Computed values

At the r2SCAN+rVV10 level, La₄BiSbSe₂ (space group P2/m) shows an elastic shear modulus of 35.1 GPa, an elastic modulus of 89.1 GPa, a ν of 0.27, a ρ of 6.83 g cm⁻³, a modulus of hydrostatic compression of 63.9 GPa and an elastic anisotropy index Aᵁ of 1.9.
At the r2SCAN+U level, Tl₃CaNi₂F₉ (space group P3̄m1) shows a highest spin moment in any atom-centred sphere of 1.75 Bohr magnetons.
At the HSE06 + spin-orbit coupling level, p-type conduction in dirubidium monofluorophosphate (Rb₂PO₃F) (space group Pnma) (remark: The holes are so heavy that they may hop rather than move in bands, which the calculation assumes) shows a thermoelectric power (TEP) at 900 K with doping of 1e+18 per cubic centimetre of 794 μV K⁻¹, a thermoelectric power (TEP) at 900 K with doping of 1e+19 per cubic centimetre of 595 μV K⁻¹, a thermoelectric power (TEP) at 900 K with doping of 1e+20 per cubic centimetre of 396 μV K⁻¹ and a thermoelectric power (TEP) at 900 K with doping of 1e+21 per cubic centimetre of 195 μV K⁻¹.
At the DFT-HSE06 level, strontium silicofluoride (SrSiF₆) (space group R3̄) shows a calculated band gap of 9.32 eV.
At the r2SCAN+rVV10 level, AgRh₂Te₄ (space group Fd3̄m) shows an average net Bader charge per Ag atom of 0.07 e, an average net Bader charge per Rh atom of -0.17 e and an average net Bader charge per Te atom of 0.07 e.
At the PBEsol+DMFT at 600 K with a fixed double counting, paramagnetic level, Mn₂Al₃Si₂ (space group I4/mmm) (double counting: fixed, bands: pbesol, kelvin: 600) shows a charge gap of the paramagnetic DMFT solution of 0.0 eV, a m*/m_band (DMFT) of 1.27, a γ per formula unit (DMFT) of 7.4 mJ/(mol K²), a max. long-lived local moment m_z (DMFT, PM phase) of 0.20 Bohr magnetons and a maximum root-mean-square z component of the instantaneous local moment in DMFT of 1.80 Bohr magnetons.
According to r2SCAN+rVV10, Rb₂Te₅ (space group C2/m) has a first-order pressure coefficient of the electronic gap of -135 meV/GPa, a calculated change in band gap per unit volumetric strain of 2.55 eV, a calculated volume deformation potential of the minimum direct band gap of 3.25 eV and a modulus of hydrostatic compression of 18.8 GPa.
According to r2SCAN+rVV10, rutile-structured TiO₂(101) covered by CuAu(101) has an equilibrium interfacial distance d_0 of 2.12 Å.
According to DFT (LDA), MgZn₃S₃Se (space group R3m) has a calculated smallest direct gap of 1.540 eV.
At the Boltzmann equation in r2SCAN+U level, K₅Cu₃O₄ (space group P2₁) shows a wave-like tunneling fraction of the lattice thermal conductivity at room temperature from the Boltzmann transport equation with r2SCAN+U of 48.03 %, a r2SCAN+U Boltzmann-transport phonon thermal conductivity anisotropy factor (highest/lowest direction) at room temperature of 1.26, a lowest directional κ_L at room temperature (r2SCAN+U, phonon BTE) of 0.61 W m⁻¹ K⁻¹, a mean fractional linewidth ⟨Γ/ω⟩ at room temperature from the r2SCAN+U phonon Boltzmann equation of 6.06 % and an average lattice thermal conductivity at room temperature (r2SCAN+U) of 0.69 W m⁻¹ K⁻¹.
At the DFT-r2SCAN level, Ta₅Cr₄Fe (space group P4/mmm) shows a resistivity × MFP, worst axis of 42.1 ×10⁻¹⁶ Ω m².
At the r2SCAN + spin-orbit coupling level, Ag₂CuAsSe₄ (space group I4̄) (remark: The undoped crystal's own electrons and holes change the coefficient by 10 μV/K or more up to 10¹⁹ per cm³ at 300 K, up to 10²⁰ at 600 K and up to 10²⁰ at 900 K, and the second set's often at heavier doping and lower temperature too. Those values, of which some even have their sign reversed, hang on the gap, and on giving electrons and holes the same relaxation time. r2SCAN can close a real gap. HSE06 gives these bands a gap of 0.41 eV) shows a thermoelectric power of the undoped crystal parallel to the a axis at room temperature of -40 μV K⁻¹, a thermoelectric power of the undoped crystal parallel to the a axis at 600 K of -32 μV K⁻¹, a thermoelectric power of the undoped crystal parallel to the a axis at 900 K of -18 μV K⁻¹, a S_c (undoped, 300 K) of -64 μV K⁻¹, a S_c (undoped, 600 K) of -8 μV K⁻¹ and a S_c (undoped, 900 K) of 41 μV K⁻¹.
At the PET-OMat-S (machine-learned potential) level, Ag₅NiSn₂ (space group R3m) shows a volume of 18.4 Å3/atom.
At the HSE06 + spin-orbit coupling level, conduction electrons in SrBiF₅ (space group C2/c) shows a peak τ-scaled power factor σS²/τ at room temperature of 8.5 ×10¹⁰ W/(m K² s), a peak τ-scaled power factor σS²/τ at 600 K of 15 ×10¹⁰ W/(m K² s) and a peak τ-scaled power factor σS²/τ at 900 K of 21 ×10¹⁰ W/(m K² s).
According to r2SCAN+rVV10, molybdenum(IV) selenide (MoSe₂) (space group P6̄m2) has a direction-averaged hole mass m_h (harmonic mean) of 1.042 mₑ. As measured, MoSe2 (P63/mmc) has a hole mass of 0.6 m_e (monolayer, 80 K, micro-ARPES).
According to DFT-r2SCAN, La₄Pd₁₂Pt (space group Im3̄m) has a DOS at E_F with SOC of 0.20 per eV per atom.